r2SCAN+U run on monoclinic perovskite BiMnO3 [C2/c], T/K = 300 finished: 100 × F_cubic/F_harmonic at classical thermal displacements = 16, percentage of the inverse lifetime of heat-carrying phonons due to four-phonon collisions = 14, tunnelling contribution as a percentage of thermal conductivity = 21
r2SCAN run on Nd3MnGaS7 [P63] finished: average on-site force constant of Nd = 117 N/m, average on-site force constant of Mn = 75 N/m, average on-site force constant of Ga = 193 N/m, average on-site force constant of S = 114 N/m
r2SCAN+rVV10 run on SrBr2 [Pnma] finished: electron density-of-states effective mass = 0.34 m₀, N_C (300 K) = 4.9e+18 per cm³, energy of the next conduction band above the lowest one = 0.22 eV, m_h = 2.1 m₀, hole DOS mass m_dh = 2.1 m₀, effective DOS N_v (T = 300 K) = 7.4e+19 per cm³
r2SCAN run on VPd6In [P4/mmm] finished: magnitude of the In quadrupole coupling constant = 36.9 MHz, highest nuclear quadrupole resonance frequency of indium = 6.15 MHz
r2SCAN run on Ba3Cu2 [P-3m1] finished: V_zz at the Cu nucleus = -0.36 ×10²¹ V/m², asymmetry parameter of the electric field gradient at Cu = 0.00, magnitude of the Cu quadrupole coupling constant = 1.94 MHz, highest nuclear quadrupole resonance frequency of copper = 0.969 MHz
r2SCAN run on Mn5SiB2 [I4/mcm] finished: largest site-resolved magnetic moment = 2.39 μB, μ_0M_s = 1.39 T, Fermi-level spin polarization magnitude = 44 %, lowest energy among non-FM spin configurations, referenced to FM = 56 meV per magnetic atom; vs lab value: saturation moment per atom = 0.7662 μB (polycrystal, 5 K, SQUID magnetometry)
r2SCAN run on ScFe2Si2 [Pbcm] finished: Bader volume averaged over Sc sites = 9.9 Å3, Bader volume averaged over Fe sites = 13.0 Å3, Bader volume averaged over Si sites = 15.0 Å3
r2SCAN run on ZnTe0.021O0.979 [P63mc], randomly mixed alloy finished: heat of mixing = 26.0 meV per atom, interaction parameter Ω = 2.544 eV per shared site, ρ_calc = 5.77 g/cm³, relative volume deviation from Vegard's law = -0.2 %